First-principles data

Li4ZnWN4 [Pmmn] / r2SCAN / mean atomic volume: 11 A^3/atom
Ca5MgP4 [Pmn2_1] / r2SCAN+rVV10 / mean atomic volume: 24 A^3/atom
3R-CaGe2 / PBEsol / mean atomic volume: 23 A^3/atom
shandite-type Ni3Sn2S2 [R-3m] / r2SCAN+rVV10 / mean atomic volume: 16 A^3/atom [experiment: volume 16.19 Å³/atom (diffraction)]
Ti2Cd [I4/mmm], (001) biaxial strain, ε = +0.8% / r2SCAN / mean atomic volume: 18 A^3/atom [experiment: unstrained Ti2Cd (I4/mmm): volume 18.36 Å³/atom (diffraction)]
Ac4Pd11Au [I4/mmm] / r2SCAN / mean atomic volume: 20 A^3/atom
Bi-I / LDA / mean atomic volume: 34 A^3/atom [experiment: volume 35.38 Å³/atom (diffraction)]
TiSi [Cmmm], uniaxial [001] strain of +1% / LDA / mean atomic volume: 14 A^3/atom
GaAl2BN4 [I-42m], (100) biaxial strain, ε = -0.8% / PET-MAD-S 1.6+D3(BJ) (machine-learned potential) / mean atomic volume: 9 A^3/atom
IrI4F2 [I4/mmm] / rev-vdW-DF2 / mean atomic volume: 28 A^3/atom
TiAgGa2 [P3m1] / r2SCAN / mean atomic volume: 17 A^3/atom
α-Zr, pressure: 2 GPa / PBEsol / mean atomic volume: 22 A^3/atom [experiment: Zr (P63/mmc) at ambient pressure: volume 23.28 Å³/atom (diffraction)]